zinc-blende CdTe (F-43m): calculated and measured properties

Grüneisen parameter at 300 K
- expt.: -0.85 (limit T to 0 K, from thermal data)
- expt.: 0.52 (high-temperature value, thermal expansion)
- calculated, r²SCAN+rVV10: 0.48
- calculated, r²SCAN+rVV10, quasi-harmonic to first order: 0.47
- calculated, LDA: 0.503
- calculated, PBEsol: 0.558
- calculated, r2SCAN: 0.62

Hole mobility at 300 K
- expt.: 100 cm²/(V s) (zinc blende, approximate)
- calculated, PBEsol on HSE06 bands + spin-orbit coupling: 101.4 cm²/(V s)

Melting point
- expt.: 1365 K (sphalerite)
- expt.: 1090 °C, or 1363 K (zincblende)
- calculated, r2SCAN: 1275 K

Density
- expt.: 5.86 g/cm³ (300 K)
- expt.: 5.87 g/cm³ (cubic, 300 K)
- calculated, PBE0: 5.63 g/cm³
- calculated, r²SCAN+D4: 5.72 g/cm³
- calculated, r²SCAN+D3: 5.75 g/cm³
- calculated, HSE06+D3: 5.96 g/cm³
- calculated, PBE+D3(BJ): 5.756 g/cm³
- calculated, r2SCAN: 5.652 g/cm³
- calculated, PBEsol: 5.824 g/cm³
- calculated, r²SCAN+rVV10: 5.75 g/cm³
- calculated, B3LYP: 5.34 g/cm³
- calculated, HSE06: 5.61 g/cm³
- calculated, HSEsol: 5.87 g/cm³
- calculated, PBE: 5.497 g/cm³
- calculated, r²SCANh: 5.66 g/cm³
- calculated, LDA: 6.018 g/cm³

Electron mass
- expt.: 0.1 m_e (zincblende, 300 K)
- expt.: 0.11 m_e (298 K)
- calculated, GLLB-SC: 0.081 m_e
- calculated, LDA: 0.049 m_e
- calculated, PBE: 0.055 m_e
- calculated, PBEsol: 0.054 m_e
- calculated, LAK: 0.09 m_e
- calculated, revTPSS: 0.074 m_e
- calculated, PBE+D3: 0.063 m_e
- calculated, LDA (VWN): 0.03 m_e
- calculated, MS2: 0.082 m_e
- calculated, PW91: 0.059 m_e
- calculated, r2SCAN: 0.09 m_e
- calculated, PBEsol+D3: 0.05 m_e
- calculated, mBJ: 0.143 m_e
- calculated, AM05: 0.058 m_e

Formation energy
- expt.: -100 kJ/mol, or -0.52 eV/atom (formation enthalpy, β)
- calculated, r2SCAN: -0.568 eV/atom
- calculated, RPBE: -0.507 eV/atom
- calculated, HSE06: -0.593 eV/atom
- calculated, HSE06+D3: -0.472 eV/atom
- calculated, LAK: -0.63 eV/atom
- calculated, vdW-DF3-opt2: -0.374 eV/atom
- calculated, PBEsol: -0.379 eV/atom
- calculated, LDA: -0.362 eV/atom
- calculated, revPBE+D3(BJ): -0.237 eV/atom
- calculated, HSE06, corrected for spin-orbit coupling: -0.585 eV/atom
- calculated, PBE0: -0.607 eV/atom
- calculated, rVV10: -0.392 eV/atom
- calculated, SCAN: -0.486 eV/atom
- calculated, PET-OMAD-S (machine-learned potential): -0.38 eV/atom

Entropy at 300 K
- expt.: 100.4 J/(mol K) (standard entropy, 298 K)
- expt.: 100 J/(mol K) (standard entropy, single crystal, 298 K)
- expt.: 23 cal/(mol K) (standard entropy, 300 K)
- expt.: 100.42 J/(mol K) (standard entropy)
- calculated, r2SCAN: 95.2 J/(K mol CdTe)
- calculated, LDA: 92.96 J/(K mol CdTe)
- calculated, PBEsol: 94.88 J/(K mol CdTe)

C11
- expt.: 53.3 GPa (cubic, single crystal, 300 K, ultrasonic or resonance frequency)
- expt.: 53.51 GPa (zincblende, 298 K)
- expt.: 53.5 GPa (cubic)
- calculated, BEEF-vdW: 42.2 GPa
- calculated, PET-MAD-S 1.6 (machine-learned potential): 43.36 GPa
- calculated, LDA: 58.46 GPa
- calculated, PET-OMAD-S (machine-learned potential): 51.54 GPa
- calculated, PBEsol: 52.74 GPa
- calculated, PBE: 46.45 GPa
- calculated, r²SCAN+D4: 52.8 GPa
- calculated, r2SCAN: 51.8 GPa
- calculated, PBE0: 51.8 GPa
- calculated, r²SCAN+rVV10: 53.1 GPa
- calculated, HSE06: 51 GPa
- calculated, PBEsol+D3(BJ): 55.5 GPa
- calculated, SevenNet-0 (machine-learned potential): 42.66 GPa
- calculated, optB86b-vdW: 48.54 GPa

C44
- expt.: 20.44 GPa (single crystal, 293 K, ultrasonic)
- calculated, r2SCAN: 20.05 GPa
- calculated, LDA+U: 20.96 GPa
- calculated, WC: 18.44 GPa
- calculated, revPBE+D3(BJ): 17.77 GPa
- calculated, HSE06: 21 GPa
- calculated, optB88-vdW: 17.6 GPa
- calculated, r²SCAN+rVV10 and r²SCAN: 19.4 GPa
- calculated, PBE0: 21.3 GPa
- calculated, MS2: 19.6 GPa
- calculated, SCAN: 20.4 GPa
- calculated, SevenNet-0 (machine-learned potential): 13.72 GPa
- calculated, PBE: 18.6 GPa
- calculated, r²SCAN+D3(BJ): 19.88 GPa
- calculated, LDA: 21.11 GPa

Lattice thermal conductivity at 300 K
- expt.: 5.9 W/(m K) (thermal conductivity, 300 K)
- expt.: 7.5 W/(m K) (thermal conductivity, 300 K)
- expt.: 0.06 W/(cm K), or 6 W/(m K) (thermal conductivity, 298 K, approximate value)
- expt.: 5.85 W/(m K) (thermal conductivity, sphalerite, 300 K)
- calculated, PET-MAD-S 1.6+D3(BJ) (machine-learned potential): 5.427 W/(m K)
- calculated, PET-OMat-S+D3(BJ) (machine-learned potential): 5.176 W/(m K)
- calculated, PET-OMAD-S+D3(BJ) (machine-learned potential): 6.001 W/(m K)
- calculated, PET-MAD-S 1.6 (machine-learned potential): 5.809 W/(m K)
- calculated, PET-OMat-S (machine-learned potential): 5.854 W/(m K)
- calculated, PET-OMAD-S (machine-learned potential): 6.908 W/(m K)
- calculated, r2SCAN: 6.493 W/(m K)
- calculated, Boltzmann equation in PBEsol: 5.93 W/(m K)
- calculated, Boltzmann equation in r²SCAN+rVV10: 5.52 W/(m K)
- calculated, PBEsol: 6.476 W/(m K)
- calculated, Boltzmann equation in the hybrid HSE06: 6.8 W/(m K)
- calculated, Boltzmann equation in r²SCAN: 6.09 W/(m K)
- calculated, Boltzmann equation in PET-MAD, on a structure that the potential relaxed and DFT didn't, by the Boltzmann equation in a learned potential: 5.55 W/(m K)
- calculated, Boltzmann equation in the hybrid HSE06, by the Boltzmann equation in HSE06: 6.83 W/(m K)